| Formula | Symmetry | System | Functional | Remark | Result | observed |
|---|---|---|---|---|---|---|
| MgSnTeO6 | P-31c, #163 | - | HSE06 | - | calculated Eg 3.1 eV | - |
| ordered Hg0.75Zn0.25S0.25Te0.75 | R3m, #160 | - | Stillinger-Weber (force field) | - | volume 30 Å³/atom | - |
| Mg2C | Fm-3m | Si on C's site | DD-RSH-CAM | - | transition level ε(+/0) measured from the VBM 0.08 eV; transition level ε(+/0) measured down from the CBM 1.47 eV | - |
| Al2GeO5 | Cmcm, #63 | - | HSE06 | - | magnetic moment 0.0 Bohr magnetons per atom | - |
| InNbO4 | F-43m | - | WC | - | volume 30 Å³/atom | InNbO4 (P2/c): volume = 11.96 Å³/atom (diffraction) |
| Cs3Eu4Cl12 | Im-3, #204 | - | r²SCAN+U | - | energy width of the spin-wave spectrum 0.52 meV | - |
| La4GeSbS2 | P2/m | - | r²SCAN+rVV10 | - | La 5d partial density of states at the Fermi level per eV per La atom 0.42; La 4f partial density of states at the Fermi level per eV per La atom 0.067; Ge 4s partial density of states at the Fermi level per eV per Ge atom 0.001; Ge 4p partial density of states at the Fermi level per eV per Ge atom 0.15; Sb 5s partial density of states at the Fermi level per eV per Sb atom 0.001; Sb 5p partial density of states at the Fermi level per eV per Sb atom 0.087 | - |
| YCuSe2 | P3m1 | - | r²SCAN+rVV10 | - | modulus of elasticity in shear 31 GPa; elastic modulus (E) 81 GPa | - |
| SrCaCu(PO4)2 | P-1, #2 | (010)-oriented surface, outermost layer O (out of SrO), subsurface PO (out of CaPO2), O, CaO (out of CaPO2), O, Sr (out of SrO) and Cu, from the bulk band edges | HSE06 | - | E_vac − E_VBM 10.4 eV | - |
| melilite-type Ba2MgGe2O7 | - | - | r2SCAN | - | ε∞ 2.99; ionic part of the relative permittivity 5.49; optical refractive index 1.73; birefringence Δn 0.039; sub-bandgap reflectance 0.071; electronic dipole polarizability 18.6 Å³ per formula unit | - |
| LiBa2CuO4 | P4/mmm | on the lattice of LiSr2CuO4 | N12 | doubtful: so small a gap may close between the k-points | calculated Eg 0.0 eV | - |
| La3ZnAlS7 | P63, #173 | n-type conduction | HSE06 + SOC | - | Seebeck coefficient α for a doping density of 1e+18/cm³ at 300 K -581 μV/K; Seebeck coefficient α for a doping density of 1e+19/cm³ at 300 K -383 μV/K; Seebeck coefficient α for a doping density of 1e+20/cm³ at 300 K -189 μV/K; Seebeck coefficient α for a doping density of 1e+21/cm³ at 300 K -37 μV/K | - |
| Co2Cu5 | C2/m, #12 | (100)-oriented surface, film thickness 12.3 Å | r2SCAN | - | N(E) within ~0.2 eV of EF 0.512 states/eV per atom; spin polarisation near the Fermi level -44.95 %; maximum spin magnetic moment on a single atom 2.003 μB | - |
| SiO2 | P6322 | - | non-SCC DFTB (tight binding) | - | volume 15 Å³/atom | SiO2 (P3221): volume = 13.03 Å³/atom (diffraction) |
| Sn6TeSe5 | C2/m | - | r²SCAN+rVV10 | - | minimum Sn–Se interatomic distance 2.93 Å; minimum Sn–Te interatomic distance 3.10 Å | - |
| Ba2AuP | Fm-3m, #225 | - | r2SCAN | - | average electron effective mass 0.17 m₀ | - |
| C10H8I2N2Pt | C2/c, #15 | pressure: 1.5 GPa | DD-r²SCANH | - | calculated Eg 3.2 eV | - |
| Mg5Rh6Ga | Immm, #71 | - | r2SCAN | - | Drude plasma frequency 5.89 eV; √⟨v_F²⟩ 6.78 ×10⁵ m/s; resistivity–mean free path product (ρλ) 9.94 ×10⁻¹⁶ Ω m²; plasma frequency along the direction where it is lowest 5.69 eV; plasma frequency along the direction where it is highest 6.00 eV; resistivity scaling figure of merit ρλ for the best axis 9.61 ×10⁻¹⁶ Ω m² | - |
| ferroelectric orthorhombic hafnium oxide | - | Pd-on-Hf substitution | r²SCAN with HSE06 band edges | - | number of unpaired spins in charge state +2 0.00; number of unpaired spins in charge state +1 1; number of unpaired spins in charge state 0 0.00; number of unpaired spins in charge state -1 1; number of unpaired spins in charge state -2 0.00; number of unpaired spins in charge state -3 1 | - |
| HgAl4Sb4Te | R3m, #160 | - | PBEsol | - | harmonic average of the effective mass of holes over crystal directions 0.158 m₀ | - |
| UPt | R-3m, #166 | - | HSE06 | - | calculated Eg 0.0 eV | UPt (phase not stated): band gap = 0 eV (a metal, no gap) |
| Rb2Se3 | Cmc21, #36 | - | r²SCAN + SOC | The undoped crystal's own electrons and holes change the coefficient by 10 μV/K or more up to 10¹⁹ per cm³ at 900 K, and the second set's often at heavier doping and lower temperature too. Those values, of which some even have their sign reversed, hang on the gap, and on giving electrons and holes the same relaxation time. r2SCAN usually makes a gap too narrow. HSE06 gives these bands a gap of 1.55 eV | σa/τ (undoped, 600 K) 0.0019 ×10¹⁸ per Ω m s; σa/τ (undoped, 900 K) 0.075 ×10¹⁸ per Ω m s; intrinsic σ/τ along b at 600 K 0.00012 ×10¹⁸ per Ω m s; intrinsic σ/τ along b at 900 K 0.0039 ×10¹⁸ per Ω m s; c-axis electrical conductivity per relaxation time σ/τ of the undoped material at 600 K 0.0011 ×10¹⁸ per Ω m s; c-axis electrical conductivity per relaxation time σ/τ of the undoped material at 900 K 0.043 ×10¹⁸ per Ω m s | - |
| La3TiAs5 | P63/mcm, #193 | n-type conduction | HSE06 + SOC | - | Seebeck coefficient α for a doping density of 1e+18/cm³ at 300 K 9 μV/K; Seebeck coefficient α for a doping density of 1e+19/cm³ at 300 K 9 μV/K; Seebeck coefficient α for a doping density of 1e+20/cm³ at 300 K 9 μV/K; Seebeck coefficient α for a doping density of 1e+21/cm³ at 300 K 11 μV/K | - |
| Fe5Si | C2/m, #12 | - | r²SCAN + SOC | - | MAE density 0.92 MJ/m³; MAE 0.080 meV per magnetic atom; μ₀H_a 1.1 T; magnetic hardness parameter √(K/(μ₀M_s²)) 0.51; theoretical maximum energy product 877 kJ/m³; spin magnetization μ₀M 2.10 T | - |